First-principles data

Task: estimate the DFT (r2SCAN) result for NbGeC2 (P3m1) (+2% biaxial strain in the (0001) plane).
Answer: calculated band gap 0.00 eV

Task: estimate the DFT (LDA) result for delafossite CoPdO2 (R-3m) (+1.2% biaxial strain in the (0001) plane).
Answer: calculated band gap 0.00 eV
Experiment gives unstrained CoPdO2 (R-3m) a band gap of 0 eV (a metal, no gap).

Task: estimate the r²SCAN+rVV10 result for C11H8AuCl2N (Cc).
Answer: energy above hull 229 meV/atom, cohesive energy 5.04 eV/atom, density 2.71 g/cm³ and formation energy with spin-orbit coupling -0.056 eV/atom

Q: What does DFT (PBEsol) give for NiCo3La4Ca2 (Cm)?
A: The density of states within about 0.4 eV of the Fermi level is 1.022 states/eV per atom, the shear modulus (Hill average) is 14.39 GPa, the Young's modulus (Hill average) is 38.22 GPa, the highest zone-centre vibration of the computed cell is 171.1 cm⁻¹, the energy of mixing from CaLa2Ni2 and CaLa2Co2 in the Cmmm structure is 0.022 meV/atom and the Poisson's ratio (Hill average) is 0.328.

Task: estimate the DFT (r2SCAN) result for Ga2Zn2Ba (I4/mmm).
Answer: resistivity times mean free path along worst axis 19.5 ×10⁻¹⁶ Ω m²

Task: estimate the r²SCAN with HSE06 band edges result for crystalline Nb3W on top of a-HfSiO4, with 2 interfacial O atoms per nm² (remark: a learned potential made the glass; doubtful).
Answer: hole barrier 4.382 eV

Q: What does r²SCAN+U give for Mn2Ag5F12 (C2/m)?
A: The electron density of states mass is 7.1 m_e, the effective density of conduction states at 300 K is 4.7e+20 per cm³, the distance to the next conduction band of its spin is 0.29 eV, the distance to the conduction bottom of the other spin is 1.62 eV, the hole mass is 2.7 m_e and the hole density of states mass is 2.8 m_e.

Q: What does DFT (r2SCAN) give for LaInGa2 (P4/mmm)?
A: The states at the Fermi level is 0.47 per eV per atom.